First-principles data

Compound	Space group	System	Method	Remark	Result	experiment
Ho2Fe3Al	R-3m	-	r²SCAN	-	shear modulus 57 GPa; Young's modulus 141 GPa	-
Cs3ScF6	P4/mnc	-	r²SCAN	-	electron density of states mass 0.48 m_e; effective density of conduction states at 300 K 8.4e+18 per cm³; distance to the next conduction band 0.44 eV; hole mass 10 m_e; hole density of states mass 19 m_e; effective density of valence states at 300 K 2e+21 per cm³	-
Fe2O3 (01-12) [R-3c] grown on Ga2O3 (01-12) [R-3c], coincidence cell 2	-	-	r2SCAN+rVV10 with HSE06 band edges	-	valence offset (film less substrate) 1.03 eV; conduction offset (film less substrate) -0.163 eV	-
ThNI	No. 62	-	G0W0 with the Bethe-Salpeter equation (from r2SCAN)	estimated for the indirect exciton, with the direct one at 4.25 eV	theoretical optical gap by G0W0 and the Bethe-Salpeter equation 3.93 eV	-
NbIrCuGa	F-43m	193Ir Mössbauer spectrum	r²SCAN	-	isomer shift against Ir metal (Ir) 0.96 mm/s; quadrupole splitting (Ir) 0.00 mm/s	-
Zn3Rh4Zr2	No. 12	-	r²SCAN	-	wavelength (dip in reflectance) 420 nm; reflectance (dip in reflectance) 46 %	-
GaMg3Ca4	No. 123	-	r²SCAN	-	shear modulus 17.0 GPa; Young's modulus 42.8 GPa; Poisson ratio 0.26; density 2.15 g/cm³; hydrostatic bulk modulus 29.5 GPa; universal anisotropy index 3.8	-
Y3Cu4Zn2	Amm2	-	r²SCAN	-	interband ε2 (0.5 eV) 91; interband ε2 (0.75 eV) 62; interband ε2 (1 eV) 31; interband ε2 (1.25 eV) 17; interband ε2 (1.5 eV) 15; interband ε2 (2 eV) 12	-
Zn9Au2Ba	No. 141	-	r²SCAN	-	unscreened plasma energy of free electrons 3.64 eV; least unscreened plasma energy over polarisations 2.78 eV; lowest plasmon 10.95 eV; plasmonic quality −ε1/ε2 at 633 nm 0.37; sunlight absorbed by an opaque piece 32 %; daylight through a 10 nm film 16 %	-
Ir3La4	No. 12	-	r²SCAN	-	colour CIELAB (L*) 72; colour CIELAB (a*) -1; colour CIELAB (b*) 0.00; colour CIELAB (C*) 1	-
tetragonal LaC2	No. 139	-	vdW-DF-cx	-	volume 16.6 Å³ per atom	volume 16.95 Å³/atom (diffraction)
CoSrO6Br	No. 149	-	PBEsol	-	lowest optical phonon at the zone centre (negative if imaginary) 124.3 cm⁻¹	-
PtMg3La	No. 11	-	r²SCAN	-	states at Fermi level with spin-orbit coupling 0.44 per eV per atom; cohesive energy with spin-orbit coupling 3.37 eV/atom	-
Cu2S3O12	No. 15	-	r²SCAN	-	energy above hull 94 meV/atom; cohesive energy 4.04 eV/atom; density 3.23 g/cm³	-
alpha-PbO2-type GeO2 (001) surface	No. 60	top layer O, then Ge, from the bulk band edges	HSE06	-	surface electron affinity 4.96 eV	-
Zn3RuCa2	No. 166	neutral interstitial H atom, periodic cell with 24 atoms	HISS	-	density of states within about 0.4 eV of the Fermi level 0.369 states/eV per atom	-